Simulation summary

r2SCAN predicts that EuBe13 intermetallic in Fm-3c, #226 has a formation energy relative to the convex hull of 0.0 meV per atom, a cohesive energy Ec of 3.81 eV/atom, an electronic DOS g(EF) of 0.24 per eV per atom, a Sommerfeld constant without mass enhancement of 7.8 mJ/(mol K²) and a density ρ of 3.28 g cm⁻³. Experiment gives it a Sommerfeld coefficient of 10.21 mJ/(mol K²) (roughly, below about 13 K, from the heat capacity, on a single crystal) and a density of 3.282 g/cm³ (X-ray density).
PBEsol+DMFT predicts that Ta3Nb intermetallic in Cmcm, #63 has a Sommerfeld coefficient γ of 14.400 mJ/(mol K²).
PBEsol+DMFT predicts that Ta3NbAs4O4 in P1, #1 has a Sommerfeld coefficient γ of 12.97 mJ/(mol K²).
PBEsol+DMFT predicts that hafnium niobium carbide (Hf2NbC3) in P-3m1, #164 has a Sommerfeld coefficient γ of 3.888 mJ/(mol K²).
r2SCAN gives FePdPt14 in Amm2 a formation energy relative to the convex hull of 50 meV per atom, a cohesive energy Ec of 5.57 eV/atom, an electronic DOS g(EF) of 1.32 per eV per atom, a Sommerfeld constant without mass enhancement of 49.9 mJ/(mol K²), a density ρ of 19.79 g cm⁻³ and a SOC-corrected formation energy of -0.048 eV/atom.
r2SCAN gives CrMn2Fe intermetallic in P4/mmm, #123 a formation energy relative to the convex hull of 52 meV per atom, a cohesive energy Ec of 3.60 eV/atom, an electronic DOS g(EF) of 0.48 per eV per atom, a Sommerfeld constant without mass enhancement of 4.48 mJ/(mol K²) and a density ρ of 7.26 g cm⁻³.
r2SCAN gives Ni2Pd6Au3 intermetallic in P-1, #2 a formation energy relative to the convex hull of 53 meV per atom, a cohesive energy Ec of 4.03 eV/atom, an electronic DOS g(EF) of 0.59 per eV per atom, a Sommerfeld constant without mass enhancement of 15.4 mJ/(mol K²), a density ρ of 13.5 g cm⁻³ and a SOC-corrected formation energy of -0.022 eV/atom.
r2SCAN+rVV10 gives silver indium chloride (Ag6InCl12) in R-3, #148 a formation energy relative to the convex hull of 27 meV per atom, a cohesive energy Ec of 2.75 eV/atom, an electronic DOS g(EF) of 0.30 per eV per atom, a Sommerfeld constant without mass enhancement of 13.3 mJ/(mol K²) and a density ρ of 4.44 g cm⁻³.
PBEsol+DMFT at 600 K with a fixed double counting predicts that La2RuC4 in Ibam has a percentage of magnetic-ion-derived states at the poorer edge of the DMFT gap Eg, reported as 0 if Eg is zero or set by a wide band of 0.00 % and an electronic heat capacity coefficient by DMFT of 3.185 mJ/(mol K²).
PBEsol+DMFT gives YRu2AsP in Fmm2, #42 a Sommerfeld coefficient γ of 5.460 mJ/(mol K²).
PET-OMAD-S (machine-learned potential) predicts that strontium silver sulfide (SrAg2S2) in P-3m1, #164 has an absolute entropy at 298.15 K of 202.50 J/(mol K).
PBEsol+DMFT predicts that Fe4C2AsSe in P-6m2, #187 has a Sommerfeld coefficient γ of 46.408 mJ/(mol K²).